Calculated properties

Task: estimate the r2SCAN+U+rVV10 result for orthorhombic Mn2O3 (manganese(III) oxide) in Pbcn.
Answer: mass per unit volume 5.28 g cm⁻³
When Mn2O3 (bixbyite, Tl2O3 type, Ia-3) is measured, the density is 5.032 g/cm³ (298 K, X-ray density).

Task: estimate the PBEsol result for rhombohedral ordered Mg0.5Cd0.5S in R3m.
Answer: elastic stiffness coefficient c33 93.61 GPa, elastic stiffness coefficient c44 15.22 GPa, ν_VRH 0.365, vL (polycrystal) 4.856 km/s, transverse acoustic velocity vT in polycrystalline form 2.237 km/s and θD^el 261.4 K

Q: What does r2SCAN+rVV10 give for rhombohedral Zn4ON2 in R3m?
A: The ΔEf is -0.50 eV atom⁻¹.

Q: What does r²SCAN give for cubic Co3VSe4 in P-43m?
A: The highest magnetic moment on any atom is 2.30 Bohr magnetons, the μ_0M_s is 0.40 T, the unsigned degree of spin polarisation at EF is 100 % and the FM stabilisation energy against the most favourable competing order is -94 meV per magnetic atom.

Q: What does PBEsol, at 300 K with vibrations give for orthorhombic AgIO3 (silver iodate) in P212121?
A: The atomic volume at 300 K with phonon contributions (PBEsol) is 15.47 A^3/atom.
Measurements on AgIO3 (Pca21) find a volume of 15.94 Å³/atom (diffraction).

Q: What does PET-OMat-S (machine-learned potential) give for trigonal Cd5HgS3Te3 in P3m1?
A: The B0 is 41 GPa.

Task: estimate the PBEsol result for In2O3: In2O3 with 1 N and 2 H added, in charge state −1, structure dc6a01.
Answer: energy relative to the starting structure -3.83 eV

Task: estimate the r2SCAN+rVV10 result for tetragonal Na2Ga2SnS6 in I-42d.
Answer: mass per unit volume 3.12 g cm⁻³, formation energy with respect to competing phases 31 meV per atom and cohesive energy 3.68 eV atom⁻¹
In experiments on Na2Ga2SnS6 (α, orthorhombic, Fdd2), the density is 3.052 g/cm³ (X-ray density).